Calculations on YLa<sub>2</sub>Sb<sub>2</sub> in P4/mbm, no. 127 with r2SCAN+rVV10 yield a total spin mag. moment incl. SO coupling of 0.86 μB per formula unit.
Calculations on V<sub>3</sub>Fr<sub>3</sub>O<sub>8</sub> in P-3m1, no. 164 with r2SCAN+U yield a total magnetic moment per atom of 0.00 μB per atom.
With GGA-PBEsol, we obtain for Al<sub>2</sub>Li<sub>2</sub>SiGe in P-4m2, no. 115 a Hill shear modulus of 52.34 GPa, a Hill-averaged Young's modulus of 123.1 GPa, a Γ-point frequency of the computational cell's topmost phonon branch of 409.4 cm⁻¹, a ΔH<sub>mix</sub> relative to LiAlGe (F-43m) and LiAlSi (F-43m) of -0.454 meV/atom, a Poisson's ratio (Voigt–Reuss–Hill average) of 0.176 and a longitudinal acoustic velocity (polycrystalline average) of 7.031 km/s.
With r²SCAN, we obtain for SnTi<sub>2</sub>(10-12) in P6<sub>3</sub>/mmc, no. 194 an electron work function of 4.08 eV.
Calculations on NbSnSrN<sub>3</sub> in P4/nmm, no. 129 with r²SCAN yield a computed band-gap energy of 0.61 eV.
Calculations on Ni<sub>2</sub>KCsCl<sub>8</sub> in R-3, no. 148 with r2SCAN+U+rVV10 yield a conduction-band density-of-states effective mass of 16 mₑ, an effective density of states at the conduction band edge at 300 K of 1.6e+21 cm^-3, a separation between the lowest conduction band and the next one of the same spin of 0.00 eV, a valence-band hole effective mass of 6.3 mₑ, a valence band DOS mass of 8.2 mₑ and a N<sub>v</sub> at 300 K of 5.9e+20 cm^-3.
Calculations on Mg3Hf2TaN6 in C2/m with r²SCAN yield a cell volume per atom of 10.9 Å³/atom.
Calculations on Y4BiTe2Se in P2/m with r2SCAN+rVV10 yield a Drude plasma energy ħΩ_p of 3.41 eV, an RMS Fermi velocity of 5.47 ×10⁵ m/s, a resistivity–mean free path product (ρλ) of 24.6 ×10⁻¹⁶ Ω m², a plasma frequency along the direction where it is lowest of 2.99 eV, a largest principal value of ω<sub>p</sub> of 3.63 eV and a product of resistivity and electron mean free path along the most favourable axis of 21.6 ×10⁻¹⁶ Ω m².
With r2SCAN with HSE06 band edges, we obtain for the point defect N<sub>O</sub> in TaNdNaKO<sub>5</sub> in P4/nmm, no. 129 (Wyckoff position 2c at (0.25, 0.25, 0.97)) an E<sub>ZPL</sub> (electron capture, initial charge 0) of 3.07 eV, a lattice reorganization energy λ (e⁻ capture, initial q = 0) of 1.05 eV, a ⟨ħω⟩ (e⁻ capture, initial q = 0) of 65 meV, a Huang–Rhys factor S (lower bound, electron capture, q = 0) of 16.2, a classical electron capture barrier for charge state 0 of 0.96 eV and an emission peak energy for radiative electron capture in charge state 0 of 2.01 eV.
With r2SCAN and r2SCAN+rVV10, we obtain for Al<sub>2</sub>MgBa<sub>2</sub>As<sub>4</sub> in C2/m, no. 12 a high-frequency dielectric constant ε<sub>∞</sub> of 9.52, an ionic part of the relative permittivity of 10.6, an index of refraction (n) of 3.09, an optical birefringence of 0.086, a reflectivity below the band gap of 0.261 and a high-frequency polarizability α<sub>∞</sub> of 40.3 Å³ per formula unit.
With r2SCAN+rVV10, we obtain for C6H18FeHgN4Sb2Se5 in P-1 an E above hull of 80 meV/atom, a cohesive energy of 3.78 eV per atom, a crystal density of 3.77 g/cm³ and a formation energy with SOC of -0.210 eV per atom.
Calculations on VAuSe<sub>3</sub> in C2/m, no. 12 with r2SCAN+rVV10 yield a cell volume per atom of 22.7 Å³/atom.
With HSE12, we obtain for V<sub>3</sub>Ba<sub>2</sub>O<sub>9</sub> in P2<sub>1</sub>, no. 4 (+0.5% equibiaxial strain in (001)) a cell volume per atom of 15.1 Å³/atom. Experiment gives unstrained V3Ba2O9 (P21) a volume of 14.70 Å³/atom (diffraction).
Calculations on FeBiBa<sub>2</sub>S<sub>5</sub> in Pnma, no. 62 with r2SCAN+rVV10 yield an RMS atomic displacement (Ba, a axis, 298 K) of 0.107 Å, a square root of the b-axis mean-square displacement of Ba at 298 K of 0.100 Å, a √⟨u_c²⟩ of Ba at 298 K of 0.114 Å, an RMS atomic displacement (Bi, a axis, 298 K) of 0.104 Å, a square root of the b-axis mean-square displacement of Bi at 298 K of 0.109 Å and a √⟨u_c²⟩ of Bi at 298 K of 0.119 Å.
Calculations on antiperovskite InTi<sub>3</sub>C in Pm-3m, no. 221 with r²SCAN yield a superconducting T<sub>c</sub> for a Coulomb pseudopotential of 0.10 of 0.00 K and a superconducting T<sub>c</sub> for a Coulomb pseudopotential of 0.16 of 0.00 K.
Calculations on Ga<sub>3</sub>Cu<sub>2</sub>Y<sub>3</sub> in Cmcm, no. 63 with r²SCAN yield a λ at the reflectance dip of 420 nm and a reflectivity at the bottom of the spectral dip of 36 %.
Calculations on TlAgScBr6 in C2 with HSE yield a max abs(m) in Ag atomic spheres of 0.29 μB and a max abs(m) in Br atomic spheres of 0.14 μB.
With r²SCAN, we obtain for post-perovskite SnCaO<sub>3</sub> a Froehlich coupling parameter of the electron polaron of 1.46, a stabilisation energy of the electron polaron of 105 meV, an electron polaron effective mass of 0.46 mₑ and a mean longitudinal optical phonon energy of 71 meV.
Calculations on Sn<sub>4</sub>ZnMo in I4/mcm, no. 140 with r²SCAN yield a C11 of 149 GPa, a C12 of 34.9 GPa, a C13 of 49.1 GPa, a C33 of 187 GPa, a C44 of 16.4 GPa and a C66 of 53.7 GPa.
Calculations on SnMnAgSe<sub>4</sub> in Imma, no. 74 with r²SCAN yield a computed band-gap energy of 0.00 eV.
Calculations on FeLa<sub>2</sub>Ge<sub>4</sub> in Amm2, no. 38 with r²SCAN (remark: metallic, and in good metals electrons carry most of the heat) yield a ratio of bulk to shear moduli (K/G) of 1.70, a longitudinal speed of sound of 4.49 km/s, a v<sub>t</sub> of 2.58 km/s, an average acoustic velocity of 2.86 km/s, a T<sub>Debye</sub> of 303 K and a lower limit of lattice thermal conductivity of 0.68 W/(m·K).
Calculations on InCrSn2Cl8 in P-1 with r2SCAN+U+rVV10 yield a total magnetic moment per atom of 0.25 μB per atom.
With rVV10, we obtain for C6H8N2O2 in P21/c (at 4 GPa) (remark: without LO-TO splitting) an ω<sub>max</sub>(Γ) of 3124 cm⁻¹.
Calculations on tetragonal HgCdTe<sub>2</sub>(100) [zincblende (110)] with a cubic RbCl(110) overlayer, fit 2 with r2SCAN+rVV10 with HSE06 band edges yield a valence band lineup (RbCl measured from HgCdTe<sub>2</sub>) of -3.41 eV and a conduction band lineup (RbCl measured from HgCdTe<sub>2</sub>) of 2.45 eV.
Calculations on the (001) surface of TlCl2 in I41/a (ending in Cl over Tl) with r2SCAN+rVV10 yield a directionally averaged tensile surface stress of 0.2 N/m.
With r²SCAN, we obtain for Ag<sub>2</sub>PdY in I4/mmm, no. 139 an imaginary dielectric function ε<sub>2</sub> (interband only) at 3 eV of 14 and an imaginary dielectric function ε<sub>2</sub> (interband only) at 5 eV of 7.2.
With GGA-PBEsol, we obtain for MnPd<sub>2</sub> in Pnma, no. 62 (remark: not the ground state) a spin polarisation of the electronic states near the Fermi level of 19.04 % and a maximum atom-resolved spin moment of 3.822 μB. When MnPd2 (Pnma) is measured, the ordered moment is 4 μB (orthorhombic, powder, for Mn, sample with 32 at% Mn, neutron diffraction).
Calculations on Fm-3m Mg2Si(111) on I-42d AgGaS2(110) with r2SCAN+rVV10 yield an ideal work of separation (W<sub>sep</sub>) of 1.00 J/m2, a shortest interatomic distance across the interface of 2.39 Å and a dipole-induced potential shift at the interface of -1.87 eV.
With HSE, we obtain for CrLi<sub>2</sub>Cl<sub>4</sub> in C2/c, no. 15 a max abs(m) in Cr atomic spheres of 3.47 μB.
Calculations on SnPtSe in P2<sub>1</sub>3, no. 198 (300 K) with r²SCAN yield a frequency ω at which the normalized cumulative κ<sub>L</sub> reaches 50% of 44 cm⁻¹ and a frequency ω at which the normalized cumulative κ<sub>L</sub> reaches 90% of 82 cm⁻¹.
Calculations on YAsS4 in P-1 with r2SCAN+rVV10 yield an RMS atomic displacement (S, a axis, 298 K) of 0.119 Å, a square root of the b-axis mean-square displacement of S at 298 K of 0.131 Å and a √⟨u_c²⟩ of S at 298 K of 0.139 Å.
With r²SCAN, we obtain for Ni<sub>2</sub>Sc<sub>5</sub>Te in I4/mcm, no. 140 a λ at the reflectance dip of 510 nm and a reflectivity at the bottom of the spectral dip of 42 %.